At the DFT (r2SCAN) level, Li3MgZrN3 (space group R3m) shows a magnetic moment per atom of 0.00 μB per atom.
According to hybrid DFT (HSE06), Li4SiO4 (lithium orthosilicate) (space group Cmcm) has a magnetic moment per atom of 0.00 μB per atom.
At the r²SCAN+rVV10 level, BiClF2 (space group R3m) shows a magnetic moment per atom of 0.00 μB per atom.
According to r²SCAN+rVV10, CsSn2F5 (space group Fmm2) has a magnetic moment per atom of 0.00 μB per atom.
At the DFT (PBEsol) level, Li2HgAl (space group F-43m) shows a magnetic moment per atom of 0.00 μB per atom.
According to DFT (r2SCAN), LaGeSi (space group I-4m2) has a magnetic moment per atom of 0.00 μB per atom.
At the r²SCAN+rVV10 level, AlPO4 (aluminum phosphate) (space group C2/c) shows a magnetic moment per atom of 0.00 μB per atom.
According to DFT (r2SCAN), VCr2AlC2 (space group P63/mmc) has a magnetic moment per atom of 0.58 μB per atom.
At the PBE+U level, MnSb2O6 (manganese antimonate) (space group P42/mnm) shows a magnetic moment per atom of 0.00 μB per atom. Experimentally, MnSb2O6 (trigonal chiral layered, P321) has a saturation moment per atom of 0.5444 μB (powder, in a saturating field, 2.4 K, pulsed-field magnetisation).
At the DFT (r2SCAN) level, Ca3La2Ge3 (space group P63/mcm) shows a magnetic moment per atom of 0.00 μB per atom.
At the DFT (PBE) level, inverse Heusler Mn2CoGa shows a magnetic moment per atom of 0.50 μB per atom. Experiment gives it a saturation moment per atom of 0.495 μB (polycrystal, 5 K, SQUID).
At the DFT (r2SCAN) level, Hf2BiS (space group P-6m2) shows a magnetic moment per atom of 0.00 μB per atom.
According to DFT (PBE), ZrBeSi (space group P63/mmc) has a magnetic moment per atom of 0.00 μB per atom.
According to DFT (r2SCAN), AcAl3S6 (space group R3) has a magnetic moment per atom of 0.00 μB per atom.
At the DFT (r2SCAN) level, NaFe2OsO6 (space group R3) shows a magnetic moment per atom of 0.70 μB per atom.
According to DFT (r2SCAN), LaCuSe2 (space group P21/c) has a magnetic moment per atom of 0.00 μB per atom.